Simulation summary

orthorhombic Co$_5$Ga$_6$ (No. 71) / r2SCAN meta-GGA / net moment 0.00 μB/atom
monoclinic cadmium hypophosphite (Cd(H$_2$PO$_2$)$_2$) (No. 15) / r2SCAN+rVV10 / energy above hull 50 meV/atom / cohesive energy 3.85 eV/atom / density 3.13 g/cm³
triclinic BaCu$_2$(AsO$_4$)$_2$ (No. 2) / r2SCAN shifted to the HSE06 gap / onset of direct absorption at 1 per μm 4.08 eV / calculated onset above band gap 0.00 eV / onset of direct absorption at 10 per μm 4.13 eV / direct absorption at 589 nm 0.00 per μm / efficiency of an ideal solar cell 0.5 μm thick by direct absorption 0.0 %
demicheleite-(Cl) (bismuth sulfide chloride) / B3LYP (remark: it relaxed far from the starting structure) / energy of formation -0.68 eV/atom; vs expt.: formation enthalpy -0.717 eV per atom (at 298 K, from decomposition pressures)
orthorhombic Y$_2$P$_4$O$_{13}$ (No. 20) / r2SCAN meta-GGA / shear modulus 36.3 GPa / Young's modulus 94.0 GPa / Poisson ratio 0.29 / density 3.23 g/cm³ / hydrostatic bulk modulus 75.2 GPa / universal anisotropy index 1.2
trigonal CaPuTiO$_6$ (No. 163) / r2SCAN meta-GGA / mean electron mass 17.00 m_e
monoclinic Rb$_2$Ag(CO$_3$)$_2$ (No. 12) / r2SCAN meta-GGA / energy above hull 0.0 meV/atom / cohesive energy 4.82 eV/atom / density 3.77 g/cm³
orthorhombic SrRhCd$_2$ (No. 63) / r2SCAN meta-GGA / field gradient Vzz (Sr) 5.48 ×10²¹ V/m² / field gradient's asymmetry (Sr) 0.73 / quadrupole coupling size (Sr) 40.4 MHz / highest NQR line (Sr) 6.44 MHz / field gradient Vzz (Rh) 3.13 ×10²¹ V/m² / field gradient's asymmetry (Rh) 0.14
SiGe (Ge content 89.1%) (No. 227), random solid solution / r2SCAN meta-GGA / mixing energy 4.1 meV/atom / interaction parameter 0.043 eV per shared site / density 5.00 g/cm³ / volume above Vegard's law -0.1 %
tetragonal CaPdGa$_2$Al$_4$ (No. 123) / r2SCAN meta-GGA / electrons per atom (filled shells, Pd 4d) 9.3 / band centre from the Fermi level (filled shells, Pd 4d) -4.61 eV / electrons per atom (filled shells, Ga 4s) 1.1 / band centre from the Fermi level (filled shells, Ga 4s) -7.14 eV / electrons per atom (filled shells, Ga 4p) 2.7 / band centre from the Fermi level (filled shells, Ga 4p) -3.02 eV
Mg8RhPd2 (C2/m) / r2SCAN meta-GGA / mean Bader basin volume (Mg) 7.3 Å³ / mean Bader basin volume (Rh) 53.1 Å³ / mean Bader basin volume (Pd) 44.9 Å³
orthorhombic La$_3$Ag$_5$Zn$_6$ (No. 71) / r2SCAN meta-GGA / colour CIELAB (L*) 84 / colour CIELAB (a*) 1 / colour CIELAB (b*) 5 / colour CIELAB (C*) 5
Cs3SnCl7 (P4/mbm) / r2SCAN+rVV10 / field gradient Vzz (Sn) -2.68 ×10²¹ V/m² / field gradient's asymmetry (Sn) 0.37
orthorhombic ZnIn$_6$Ga (No. 38) / r2SCAN meta-GGA / mean Bader charge (Zn) -0.06 e / mean Bader charge (In) 0.04 e / mean Bader charge (Ga) -0.15 e
rhombohedral MoAl$_5$ (No. 167) / OFR2 / density of states within about 0.4 eV of the Fermi level 0.259 states/eV per atom
triclinic BaSiTe$_3$ (No. 2), CB electrons / HSE06 + SOC / Seebeck coefficient at 600 K (doping 1e+18 per cm³) -674 μV/K / Seebeck coefficient at 600 K (doping 1e+19 per cm³) -476 μV/K / Seebeck coefficient at 600 K (doping 1e+20 per cm³) -279 μV/K / Seebeck coefficient at 600 K (doping 1e+21 per cm³) -91 μV/K